- FeH5C2SN2O3 (C2/c, Z = 8, 150 K, diffraction): cell volume (experimental) 1263 Å³, or 11.28 Å³ per atom
- C4H4ClO3 (P21/c, 48 atoms per cell, 150 K, diffraction): cell volume (experimental) 529.7 Å³, or 11.04 Å³ per atom